First-principles data

formula  space group  system  theory  remark  result  lab value
Au3Ge2Sb2  C2/m  -  r²SCAN  -  Au 5d partial density of states at the Fermi level per eV per Au atom 0.083; Ge 4s partial density of states at the Fermi level per eV per Ge atom 0.048; Ge 4p partial density of states at the Fermi level per eV per Ge atom 0.35; Sb 5s partial density of states at the Fermi level per eV per Sb atom 0.033; Sb 5p partial density of states at the Fermi level per eV per Sb atom 0.49  -
Ag10SrZn2  Fmmm  -  r²SCAN  -  C11 133 GPa; C12 62.7 GPa; C13 59.0 GPa; C22 116 GPa; C23 78.9 GPa; C33 105 GPa  -
melt-quenched amorphous Ge–Se (8 at.% Ge and 92 at.% Se)  -  -  r2SCAN+rVV10  a learned potential made the glass  mass per unit volume 4.19 g/cm^3  -
tetragonal titanium diantimonide (112) on an orthorhombic calcium scandate (100) substrate  -  -  r2SCAN+rVV10  -  shortest nearest-neighbour distance across the interface 1.95 Å; interface dipole (ID) 2.04 eV  -
TaN-ended ε-Fe2N-type ditantalum nitride (11−21)/copper(111) interface  -  -  r2SCAN+rVV10  -  interface separation energy 3.40 J/m²; work of adhesion (capped at twice the metal surface energy) 3.40 J/m²; contact angle θ 33 degrees; metal–substrate distance 2.17 Å  -
L21 GaNi2Ti  -  -  revPBE  -  lattice parameter a 5.932 Å  a = 5.88 Å (diffraction)
C3H7N3O3S  P21/c  -  r2SCAN+rVV10  -  C 2p orbital occupancy per atom 2.8; mean energy of the filled carbon 2p states measured from the valence band edge -4.62 eV; H 1s orbital occupancy per atom 0.6; mean energy of the filled hydrogen 1s states measured from the valence band edge -6.05 eV; O 2p orbital occupancy per atom 4.9; mean energy of the filled oxygen 2p states measured from the valence band edge -2.18 eV  -
Cs2LiNbSe4  Fddd  -  r2SCAN+rVV10  -  average electron effective mass 1.20 m₀  -
hexagonal lithium peroxide (10-12)/orthorhombic magnesium orthosilicate (100) heterojunction  -  -  r2SCAN+rVV10 with HSE06 band edges  -  valence band offset (film relative to the substrate) 1.63 eV; conduction band offset (film relative to the substrate) -0.79 eV  -
RbS5Tl  Cm  -  optPBE-vdW  -  calculated largest eigenvalue gap in the neighborhood of the Fermi level 1.635 eV; calculated occupied-unoccupied gap 1.635 eV  -
Y2Ir3Ge4  Cmce  -  r²SCAN  -  reflectance at 450 nm 44 %; reflectance at 550 nm 45 %; reflectance at 633 nm 48 %; reflectance at 650 nm 49 %  -
Ga3MgPt(100)  I4mm  5.7 Å film  r²SCAN  -  calculated bandgap energy 0.0 eV  -
Zn3CdO2S2  C2  +3% biaxial strain in the (001) plane  HSE  -  calculated lowest direct bandgap 2.016 eV; total energy per atom referenced to zero strain 10.41 meV atom⁻¹; average in-plane stress (tensile positive) 3.341 GPa  -
AgIr3O9  P21/m  -  r²SCAN  -  Ag 4d partial density of states at the Fermi level per eV per Ag atom 0.52; Ir 5d partial density of states at the Fermi level per eV per Ir atom 0.98; O 2p partial density of states at the Fermi level per eV per O atom 0.40  -
CdPbS4Si  Pnma  -  r2SCAN+rVV10  -  net magnetization 0.0 μB/atom  -
Li4Y3SbSe8  R-3m  -  HSE  -  calculated bandgap energy 2.1 eV  -
HScSe2  Pmn21  -  HSE  -  calculated bandgap energy 1.6 eV  -
GaInMgSe4  I-4  -  r2SCAN+SOC  -  band gap E_g including spin-orbit coupling (r2SCAN) 1.98 eV  -
Ag2GaPtSc4  R-3m  -  r2SCAN+rVV10  -  E_form -0.7 eV atom⁻¹  -
AgGa2Sr5  I4/mcm  -  r²SCAN  -  unscreened intraband plasma energy 1.96 eV; smallest eigenvalue of the unscreened plasma frequency tensor 1.87 eV; lowest plasmon energy 9.64 eV; Q_LSP (−ε′/ε″) at 633 nm 0.40; solar absorptance at zero transmittance 41 %; T_lum (film thickness 10 nm) 37 %  -
C7H3OClF2  P-1  -  r2SCAN+rVV10  -  electron effective mass m_e* at 5° from the (001) normal 3.0 m₀; m_e* at 17° from the (010) plane normal 15 m₀; electron mass 4° off the a-axis 26 m₀  -
CuGd2KS4  Cmcm  at 600 K  r²SCAN  -  lattice heat conductivity 1.4 W m-1 K-1; monoisotopic lattice thermal conductivity 1.4 W m-1 K-1; κ_lat (grain size 100 nm) 1.1 W m-1 K-1; lattice component of thermal diffusivity 0.81 mm²/s; isochoric volumetric heat capacity 1.75 MJ/(m³ K); anharmonic linewidth/frequency (heat-capacity-weighted, %) 5.1  -
BaH5RhSr  Imm2  +2.4% uniaxial strain along [100], other dimensions held  vdW-DF-cx  -  average electron effective mass 0.67 m₀  -
CuGaSnSe4  I-4  -  a fit to the RPA's screening (on r2SCAN's bands)  -  range-separation parameter of the model dielectric function 1.19 Å⁻¹  -